When LiNiP [P4/nmm, no. 129] is calculated with DFT (r2SCAN), the phonon-limited resistivity at 300 K is 35.6 μΩ cm. We ran DFT (r2SCAN) on HfMoCN [P31m] and found that its phonon-limited resistivity at 300 K is 100.0 μΩ cm. We ran DFT (r2SCAN) on Pt2Cd [P-3m1, no. 164] and found that its phonon-limited resistivity at 300 K is 6.5 μΩ cm. When LaGa2Ge2 [P-3m1] is calculated with DFT (r2SCAN), the phonon-limited resistivity at 300 K is 43.8 μΩ cm. We ran DFT (PBEsol) on WMoSi4 [P4/mmm, no. 123] and found that its phonon-limited resistivity at 300 K is 13.6 μΩ cm. Experimentally, W2N (β, Fm-3m) has a resistivity of 71 μΩ cm (298 K). When W2N [P6_3/mmc, no. 194] is calculated with DFT (r2SCAN), the phonon-limited resistivity at 300 K is 22.0 μΩ cm. When Sc2TiRu3Si3 [Amm2, no. 38] is calculated with DFT (PBEsol), the phonon-limited resistivity at 300 K is 67.0 μΩ cm. We ran DFT (r2SCAN) on Mo3Rh5 [Amm2, no. 38] and found that its phonon-limited resistivity at 300 K is 30.9 μΩ cm. Measurements on NiAl (Pm-3m) find a resistivity of 9.8 μΩ cm (295 K). When β-NiAl is calculated with DFT (r2SCAN), the phonon-limited resistivity at 300 K is 5.5 μΩ cm. We ran DFT (PBEsol) on Ti2ZnGa [P4/mmm, no. 123] and found that its phonon-limited resistivity at 300 K is 21.5 μΩ cm. When TiTaN [P3m1, no. 156] is calculated with DFT (r2SCAN), the phonon-limited resistivity at 300 K is 20.0 μΩ cm. Measurements on TiGe2 (Fddd) find a resistivity of 20 μΩ cm. We ran DFT (r2SCAN) on TiGe2 [Cmcm] and found that its phonon-limited resistivity at 300 K is 27.0 μΩ cm. When Cu2Te2Se [P-1, no. 2] is calculated with DFT (r2SCAN), the phonon-limited resistivity at 300 K is 136.6 μΩ cm. We ran DFT (r2SCAN) on SrNiSi3 [I4mm, no. 107] and found that its phonon-limited resistivity at 300 K is 20.0 μΩ cm. When EuAuGe [Imm2] is calculated with DFT (PBEsol), the phonon-limited resistivity at 300 K is 40.0 μΩ cm. When ScLaSi2 [Amm2, no. 38] is calculated with DFT (PBEsol), the phonon-limited resistivity at 300 K is 49.4 μΩ cm. When AuSb [I4/mmm, no. 139] is calculated with DFT (PBEsol), the phonon-limited resistivity at 300 K is 11.2 μΩ cm. When ScLaRu2Sn2 [P4mm, no. 99] is calculated with DFT (r2SCAN), the phonon-limited resistivity at 300 K is 53.5 μΩ cm. When T′-La2CuO4 [I4/mmm] (-2% biaxial strain in the (001) plane) is calculated with DFT (PBEsol), the phonon-limited resistivity at 300 K is 17.7 μΩ cm. We ran DFT (r2SCAN) on LaGa2Al2 [I4/mmm] and found that its phonon-limited resistivity at 300 K is 21.0 μΩ cm. When Co3Ga2Ge [Cmmm, no. 65] is calculated with DFT (PBEsol), the phonon-limited resistivity at 300 K is 11.0 μΩ cm. When CuRh2 [P-3m1] is calculated with DFT (PBEsol) (remark: doubtful), the phonon-limited resistivity at 300 K is 6.3 μΩ cm. We ran DFT (r2SCAN) on tetragonal Zr2Cu and found that its phonon-limited resistivity at 300 K is 34.0 μΩ cm. We ran DFT (r2SCAN) on Zr4RhGe [I422, no. 97] and found that its phonon-limited resistivity at 300 K is 101.4 μΩ cm.